Li₆O₆W (R3̄, rhombohedral)
functional: r2SCAN
mean electron effective mass: 2.10 electron masses

BaC₆ (P6₃/mmc, hexagonal)
functional: r2SCAN
elastic constant (C11): 653 GPa
elastic constant (C12): 81.7 GPa
elastic constant (C13): 21.4 GPa
elastic constant (C33): 134 GPa
elastic constant (C44): 17.7 GPa

AsCoNi (P4/nmm, tetragonal)
functional: r2SCAN
unscreened plasma energy of free electrons: 2.43 eV
lowest plasmon: 19.29 eV
plasmonic quality −ε1/ε2 at 633 nm: 0.10
sunlight absorbed by an opaque piece: 43 %
daylight through a 10 nm film: 24 %
mean interband ε2 from 800 to 2500 nm: 40

Ba₂Hf₂O₇Sr (I4/mmm, tetragonal)
functional: r2SCAN + SOC
valence spin splitting: 0.00 meV
valence spin splitting coefficient α: 0.00 eV Å
conduction spin splitting: 0.00 meV
conduction spin splitting coefficient α: 0.00 eV Å

CoGaIrZn (F4̄3m, cubic)
functional: r2SCAN
colour CIELAB (L*): 82
colour CIELAB (a*): -1
colour CIELAB (b*): 9
colour CIELAB (C*): 9

LaAsTe(001)/SrHfO₃(101) heterostructure
functional: r2SCAN+rVV10 with HSE06 band edges
valence offset (film less substrate): 4.21 eV
conduction offset (film less substrate): -1.08 eV

CaF₆Pd (R3̄, rhombohedral)
functional: r2SCAN
percent change of axes for 1 percent of volume (a): 0.52
percent change of axes for 1 percent of volume (c): -0.04

ordered Hf₀.₅Zr₀.₅O₂ (Pc, monoclinic), (Al_{Hf}–Y_{Zr}) defect complex, ordered alloy
functional: HSE06
remark: the host may rearrange around Al_Hf–Y_Zr(0)
net spin moment (charge 0): 0 μB

Ag₂AlCsF₆ (R3̄, rhombohedral)
functional: r2SCAN
energy above hull: 45 meV/atom
cohesive energy: 4.15 eV/atom
density: 5.00 g/cm³

RuZr₅ (C2/m, monoclinic)
functional: r2SCAN
elastic constant (C44): 46.5 GPa
elastic constant (C55): 48.9 GPa
elastic constant (C66): 49.8 GPa
elastic constant (C15): -3.2 GPa
elastic constant (C25): -3.9 GPa
elastic constant (C35): 15.7 GPa

CoF₅Lu (C2/c, monoclinic)
functional: PBEsol+DMFT
largest lasting moment of a d shell in the paramagnet: 2.927 μB
largest instantaneous moment of a d shell: 2.940 μB

ordered Mg₀.₂Cd₀.₈S (I4̄, tetragonal)
functional: r2SCAN+rVV10
shear modulus: 16.9 GPa
Young's modulus: 46.5 GPa
Poisson ratio: 0.38
density: 4.30 g/cm³
hydrostatic bulk modulus: 62.5 GPa
universal anisotropy index: 1.5

AlLiTe₂ (I4̄2d, tetragonal)
functional: PBEsol
density: 4.064 g/cm³
mean distance to the nearest neighbour: 2.653 Å
lattice constant a: 6.341 Å
lattice constant c: 11.75 Å
mean distance from the Al site to its 4 nearest neighbours: 2.624 Å
experiment: a = 6.351, c = 11.691 Å

HgCdS2 (R3m), holes
functional: HSE06 + SOC
highest power factor over relaxation time (300 K): 13 ×10¹⁰ W/(m K² s)
highest power factor over relaxation time (600 K): 37 ×10¹⁰ W/(m K² s)
highest power factor over relaxation time (900 K): 65 ×10¹⁰ W/(m K² s)

β-Ga₂O₃ (C2/m, monoclinic), (C_{O}–Fe_{Ga}) defect complex
functional: r2SCAN
remark: the host may rearrange around C_O–Fe_Ga(+6); C_O–Fe_Ga(+6) may not be converged; C_O(+5) may not be converged
binding energy (positive if they attract) (C_O(+5) + Fe_Ga(+1) → C_O–Fe_Ga(+6)): 1.35 eV

Pd₃S (100) surface (Cmcm, orthorhombic), t_film = 11.0 Å
functional: PBEsol
work function: 4.27 eV

HfO₄Sn₂ (P4₂/mbc, tetragonal)
functional: r2SCAN+D3(BJ)-ATM
hole mass (harmonic mean over directions): 1.534 m_e

2H-MoSe2 (P63/mmc), Mo 3d core level, reference: molybdenum, in space group 229
functional: r2SCAN
binding energy from the valence band top: 228.23 eV
binding energy shift: 0.33 eV
initial state part of the shift: 0.20 eV
screening part of the shift: 0.13 eV

delafossite CuN₂Nb, holes in the valence band
functional: r2SCAN + SOC
remark: The undoped crystal's own electrons and holes change the coefficient by 10 μV/K or more up to 10¹⁸ per cm³ at 600 K and up to 10¹⁹ at 900 K, and the second set's often at heavier doping and lower temperature too. Those values hang on the gap, and on giving electrons and holes the same relaxation time. r2SCAN usually makes a gap too narrow. HSE06 gives these bands a gap of 1.12 eV
Seebeck coefficient at 300 K (doping 1e+18 per cm³): 358 μV/K
Seebeck coefficient at 300 K (doping 1e+19 per cm³): 183 μV/K
Seebeck coefficient at 300 K (doping 1e+20 per cm³): 73 μV/K
Seebeck coefficient at 300 K (doping 1e+21 per cm³): 78 μV/K

amorphous As₂₁Se₁₅Te₆₄
functional: r2SCAN+rVV10
density: 5.352 g/cm³
mean coordination: 2.337
mean bond length: 2.680 Å
formation energy: 0.093 eV/atom

SrF₂(111)/Ba₄Ta₂O₉(0001) heterostructure
functional: r2SCAN+rVV10 with HSE06 band edges
valence offset (film less substrate): -4.99 eV
conduction offset (film less substrate): -1.52 eV

wurtzite AlN (P63mc), Ga on Al's site next to Zn on Al's site
functional: HSE06
transition level above valence band (+1/0): 0.15 eV
transition level below conduction band (+1/0): 5.45 eV
transition level above valence band (0/-1): 0.92 eV
transition level below conduction band (0/-1): 4.68 eV

phosphorene/HfNI heterobilayer
functional: r2SCAN+rVV10
binding energy: 17.1 meV/Å²
spacing: 3.64 Å
interface dipole: 0.125 eV

Ga₃YZr (Cmcm, orthorhombic), face: (0 1 0)
functional: r2SCAN
surface energy of the lowest termination of (010): 1.05 J/m²
work function of the lowest termination of (010): 2.68 eV